compound	conventional cell volume (lab-measured) [Å³]
ThS (NaCl type, Fm-3m, 8 atoms per cell, single crystal, X-ray diffraction)	183.5
Sb2Se3 (Pnma, Z = 4, 300 K, powder XRD)	545.7
Ti4AlN3 (hexagonal, P63/mmc, 16 atoms per cell, 1008 K)	184.6
Hg2GeO4 (Fddd, Z = 8)	803.6
LuH3 (trigonal, P-3c1, 24 atoms per cell, 300 K, powder XRD)	212
Al2Mo3C (P4132, 24 atoms per cell, polycrystal, X-ray Rietveld refinement)	323.3
Na2KSb (Fm-3m, Z = 4, X-ray diffraction)	460.8
Ti3Hg (Cr3Si type, Pm-3n, Z = 2)	139.6
HgO (trigonal, P3112, Z = 3)	96.19
BaFe12O19 (M-type hexagonal ferrite, P63/mmc, Z = 2)	696.2
BiBrO (P4/nmm, 6 atoms per cell, diffraction)	124.5
Sr2MgSi2O7 (P-421m, 24 atoms per cell, 293 K, diffraction)	331.4
RbLuSe2 (R-3m, hexagonal axes, Z = 3, 153 K, diffraction)	348.7
Li2MgSn (Fm-3m, Z = 4)	309.5
ThP2H2CO8 (Pna21, 56 atoms per cell, 193 K, diffraction)	771.6
CeNiAl (ZrNiAl type, P-62m, Z = 3)	169.6
Er2Ni3B6 (Cmmm, Z = 2, diffraction)	230.1
Mg2Ge (antifluorite, Fm-3m, Z = 4)	260.2
C3H4O2N2 (C2/c, Z = 8, 190 K, diffraction)	796.7
NaAlSi (P4/nmm, 6 atoms per cell, diffraction)	126.2
K2Mg2C6S6N6O3 (P63cm, 50 atoms per cell, 293 K, diffraction)	1176
SiC (wurtzite, P63mc, Z = 2, 298 K)	41.36
FeCu2SnSe4 (I-42m, 16 atoms per cell, polycrystal, X-ray diffraction)	366.4
YbZnSn (P63mc, 6 atoms per cell, diffraction)	139.9